Crystal & Space group & Theory & Result & experiment \\
\hline
Zr$_{2}$CoRhBi$_{2}$ & Pm & r2SCAN shifted to the HSE06 gap & refractive index in the long-wavelength limit 4.18; high-frequency dielectric constant 17.5; refractive index at 589 nm 5.95; Δn (long-wavelength limit) 0.012; birefringence (λ = 589 nm) 0.148; photon energy at which the direct absorption coefficient reaches 1 μm⁻¹ 1.74 eV & - \\
La3Al2VO9 & C2/m & r2SCAN+U shifted to the HSE06 gap & refractive index in the long-wavelength limit 2.08; high-frequency dielectric constant 4.34; refractive index at 589 nm 2.13; Δn (long-wavelength limit) 0.035; birefringence (λ = 589 nm) 0.038; photon energy at which the direct absorption coefficient reaches 1 μm⁻¹ 3.72 eV & - \\
LaAsO$_{3}$ & R3m & r2SCAN shifted to the HSE06 gap & refractive index in the long-wavelength limit 1.80; high-frequency dielectric constant 3.24; refractive index at 589 nm 1.84; Δn (long-wavelength limit) 0.053; birefringence (λ = 589 nm) 0.057; Abbe number V$_{d}$ 33 & - \\
germanium dioxide & P1 & r2SCAN shifted to the HSE06 gap & refractive index in the long-wavelength limit 1.58; high-frequency dielectric constant 2.50; refractive index at 589 nm 1.60; Δn (long-wavelength limit) 0.019; birefringence (λ = 589 nm) 0.020; Abbe number V$_{d}$ 50 & GeO2 (P42/mnm): electronic permittivity 4.4 (along c); GeO2 (hexagonal, P3121): size of the birefringence 0.04; GeO2 (quartz, P3121): refractive index 1.735 \\
BaYOsO$_{6}$ & P312 & r2SCAN shifted to the HSE06 gap & refractive index in the long-wavelength limit 2.52; high-frequency dielectric constant 6.37; refractive index at 589 nm 1.53; Δn (long-wavelength limit) 0.402; birefringence (λ = 589 nm) 0.786; photon energy at which the direct absorption coefficient reaches 1 μm⁻¹ 1.46 eV & - \\
RbKTe$_{5}$ & Cm & r2SCAN+rVV10 shifted to the HSE06 gap & refractive index in the long-wavelength limit 3.65; high-frequency dielectric constant 13.4; refractive index at 589 nm 4.02; Δn (long-wavelength limit) 1.312; birefringence (λ = 589 nm) 3.037; photon energy at which the direct absorption coefficient reaches 1 μm⁻¹ 1.09 eV & - \\
CoHf$_{6}$Cl$_{15}$ & Im$\bar{3}$m & r2SCAN shifted to the HSE06 gap & refractive index in the long-wavelength limit 2.27; high-frequency dielectric constant 5.16; refractive index at 589 nm 2.79; photon energy at which the direct absorption coefficient reaches 1 μm⁻¹ 2.09 eV; calculated onset–gap separation (E$_{onset}$ − E$_{gap}$) 0.00 eV; photon energy at which the direct absorption coefficient reaches 10 μm⁻¹ 2.33 eV & - \\
Sr$_{3}$NF$_{3}$ & Pm$\bar{3}$m & r2SCAN shifted to the HSE06 gap & refractive index in the long-wavelength limit 1.77; high-frequency dielectric constant 3.15; refractive index at 589 nm 1.89; photon energy at which the direct absorption coefficient reaches 1 μm⁻¹ 2.32 eV; calculated onset–gap separation (E$_{onset}$ − E$_{gap}$) 0.06 eV; photon energy at which the direct absorption coefficient reaches 10 μm⁻¹ 3.20 eV & - \\
B$_{8}$O & C2/m & r2SCAN shifted to the HSE06 gap & refractive index in the long-wavelength limit 2.50; high-frequency dielectric constant 6.27; refractive index at 589 nm 2.59; Δn (long-wavelength limit) 0.021; birefringence (λ = 589 nm) 0.024; Abbe number V$_{d}$ 24 & - \\
AgCrTiS$_{4}$ & P2/m & r2SCAN shifted to the HSE06 gap & refractive index in the long-wavelength limit 3.46; high-frequency dielectric constant 12.0; refractive index at 589 nm 3.57; Δn (long-wavelength limit) 0.374; birefringence (λ = 589 nm) 1.085; photon energy at which the direct absorption coefficient reaches 1 μm⁻¹ 1.01 eV & - \\
K2CeI4Cl2 & C2/m & r2SCAN+rVV10 shifted to the HSE06 gap & refractive index in the long-wavelength limit 2.01; high-frequency dielectric constant 4.05; refractive index at 589 nm 2.34; Δn (long-wavelength limit) 0.173; birefringence (λ = 589 nm) 0.468; photon energy at which the direct absorption coefficient reaches 1 μm⁻¹ 2.11 eV & - \\
CdC$_{12}$N$_{2}$H$_{10}$Br$_{2}$ & P$\bar{1}$ & r2SCAN+rVV10 shifted to the HSE06 gap & refractive index in the long-wavelength limit 1.95; high-frequency dielectric constant 3.81; refractive index at 589 nm 2.07; Δn (long-wavelength limit) 0.552; birefringence (λ = 589 nm) 0.741; Abbe number V$_{d}$ 8.9 & - \\
LaPuO$_{2}$I$_{2}$ & P4mm & r2SCAN+rVV10 shifted to the HSE06 gap & refractive index in the long-wavelength limit 2.06; high-frequency dielectric constant 4.23; refractive index at 589 nm 2.11; Δn (long-wavelength limit) 0.091; birefringence (λ = 589 nm) 0.113; Abbe number V$_{d}$ 22 & - \\
K3TiF8 & Cmcm & r2SCAN shifted to the HSE06 gap & refractive index in the long-wavelength limit 1.45; high-frequency dielectric constant 2.11; refractive index at 589 nm 1.47; Δn (long-wavelength limit) 0.108; birefringence (λ = 589 nm) 0.123; Abbe number V$_{d}$ 44 & - \\
BaGeAs$_{2}$ & C2/c & r2SCAN+rVV10 shifted to the HSE06 gap & refractive index in the long-wavelength limit 3.20; high-frequency dielectric constant 10.3; refractive index at 589 nm 4.05; Δn (long-wavelength limit) 0.064; birefringence (λ = 589 nm) 0.381; photon energy at which the direct absorption coefficient reaches 1 μm⁻¹ 1.54 eV & - \\
K2Y2NpSe6 & C2/m & r2SCAN+rVV10 shifted to the HSE06 gap & refractive index in the long-wavelength limit 2.24; high-frequency dielectric constant 5.01; refractive index at 589 nm 2.38; Δn (long-wavelength limit) 0.188; birefringence (λ = 589 nm) 0.260; photon energy at which the direct absorption coefficient reaches 1 μm⁻¹ 2.75 eV & - \\
Ba$_{2}$SiTe$_{4}$ & P2$_{1}$/m & r2SCAN+rVV10 shifted to the HSE06 gap & refractive index in the long-wavelength limit 2.59; high-frequency dielectric constant 6.70; refractive index at 589 nm 2.86; Δn (long-wavelength limit) 0.067; birefringence (λ = 589 nm) 0.078; photon energy at which the direct absorption coefficient reaches 1 μm⁻¹ 1.89 eV & - \\
Mn$_{3}$O$_{2}$F$_{4}$ & Pmn2$_{1}$ & r2SCAN+U shifted to the HSE06 gap & refractive index in the long-wavelength limit 2.38; high-frequency dielectric constant 5.64; refractive index at 589 nm 2.44; Δn (long-wavelength limit) 0.238; birefringence (λ = 589 nm) 1.155; photon energy at which the direct absorption coefficient reaches 1 μm⁻¹ 1.28 eV & - \\
Li$_{4}$MnCr$_{3}$(PO$_{4}$)$_{4}$ & Pm & r2SCAN+U shifted to the HSE06 gap & refractive index in the long-wavelength limit 1.68; high-frequency dielectric constant 2.81; refractive index at 589 nm 1.69; Δn (long-wavelength limit) 0.010; birefringence (λ = 589 nm) 0.018; Abbe number V$_{d}$ 52 & - \\
C$_{20}$H$_{22}$B$_{2}$N$_{2}$O$_{14}$ & P$\bar{1}$ & r2SCAN+rVV10 shifted to the HSE06 gap & refractive index in the long-wavelength limit 1.76; high-frequency dielectric constant 3.08; refractive index at 589 nm 1.80; Δn (long-wavelength limit) 0.386; birefringence (λ = 589 nm) 0.428; Abbe number V$_{d}$ 22 & - \\
CrTiTaO$_{6}$ & P4$_{2}$nm & r2SCAN+U shifted to the HSE06 gap & refractive index in the long-wavelength limit 2.28; high-frequency dielectric constant 5.20; refractive index at 589 nm 2.36; Δn (long-wavelength limit) 0.136; birefringence (λ = 589 nm) 0.146; Abbe number V$_{d}$ 21 & - \\
CsHgBeF6 & C2 & r2SCAN shifted to the HSE06 gap & refractive index in the long-wavelength limit 1.64; high-frequency dielectric constant 2.70; Δn (long-wavelength limit) 0.127; birefringence (λ = 589 nm) 0.547; photon energy at which the direct absorption coefficient reaches 1 μm⁻¹ 2.06 eV & - \\
Ra2GdUO6 & Fm-3m & r2SCAN+U shifted to the HSE06 gap & refractive index in the long-wavelength limit 2.00; high-frequency dielectric constant 4.02; refractive index at 589 nm 2.04; Abbe number V$_{d}$ 38; photon energy at which the direct absorption coefficient reaches 1 μm⁻¹ 5.38 eV; calculated onset–gap separation (E$_{onset}$ − E$_{gap}$) 1.31 eV & - \\
UPb$_2$Tl$_3$Te$_6$ & C2/m, monoclinic & r2SCAN+rVV10 shifted to the HSE06 gap & refractive index in the long-wavelength limit 3.86; high-frequency dielectric constant 14.9; refractive index at 589 nm 4.06; Δn (long-wavelength limit) 0.148; birefringence (λ = 589 nm) 0.247; photon energy at which the direct absorption coefficient reaches 1 μm⁻¹ 0.93 eV & - \\
AgRh(SO$_{4}$)$_{2}$ & C2/m & r2SCAN shifted to the HSE06 gap & refractive index in the long-wavelength limit 1.92; high-frequency dielectric constant 3.69; refractive index at 589 nm 1.99; Δn (long-wavelength limit) 0.096; birefringence (λ = 589 nm) 0.140; Abbe number V$_{d}$ 14 & - \\
PaScPb$_2$O$_6$ & C2/m, monoclinic & r2SCAN shifted to the HSE06 gap & refractive index in the long-wavelength limit 2.33; high-frequency dielectric constant 5.41; refractive index at 589 nm 2.42; Δn (long-wavelength limit) 0.063; birefringence (λ = 589 nm) 0.080; Abbe number V$_{d}$ 19 & - \\
CsRbPuO3 & C2/c & r2SCAN shifted to the HSE06 gap & refractive index in the long-wavelength limit 1.81; high-frequency dielectric constant 3.26; refractive index at 589 nm 1.86; Δn (long-wavelength limit) 0.151; birefringence (λ = 589 nm) 0.205; Abbe number V$_{d}$ 15 & - \\
CsRb$_{3}$Ag$_{2}$As$_{2}$ & Pm & r2SCAN+rVV10 shifted to the HSE06 gap & refractive index in the long-wavelength limit 2.55; high-frequency dielectric constant 6.52; refractive index at 589 nm 3.21; Δn (long-wavelength limit) 0.361; birefringence (λ = 589 nm) 0.860; photon energy at which the direct absorption coefficient reaches 1 μm⁻¹ 2.04 eV & - \\
ordered K$_{1.5}$Na$_{0.5}$Se & Ibam & r2SCAN+rVV10 shifted to the HSE06 gap & refractive index in the long-wavelength limit 1.89; high-frequency dielectric constant 3.58; refractive index at 589 nm 1.99; Δn (long-wavelength limit) 0.018; birefringence (λ = 589 nm) 0.019; Abbe number V$_{d}$ 11 & - \\
C5H7NO3 & Fdd2 & r2SCAN+rVV10 shifted to the HSE06 gap & refractive index in the long-wavelength limit 1.65; high-frequency dielectric constant 2.72; refractive index at 589 nm 1.68; Δn (long-wavelength limit) 0.225; birefringence (λ = 589 nm) 0.249; Abbe number V$_{d}$ 32 & - \\
C22H14O3 & P-1 & r2SCAN+rVV10 shifted to the HSE06 gap & refractive index in the long-wavelength limit 1.85; high-frequency dielectric constant 3.42; refractive index at 589 nm 1.93; Δn (long-wavelength limit) 0.181; birefringence (λ = 589 nm) 0.231; Abbe number V$_{d}$ 14 & - \\
CdMoTeO6 & P-421m & r2SCAN+rVV10 shifted to the HSE06 gap & refractive index in the long-wavelength limit 2.16; high-frequency dielectric constant 4.68; refractive index at 589 nm 2.24; Δn (long-wavelength limit) 0.149; birefringence (λ = 589 nm) 0.176; Abbe number V$_{d}$ 22 & size of the birefringence 0.2219 (at 1546.7 nm, optically negative, ordinary less extraordinary index) \\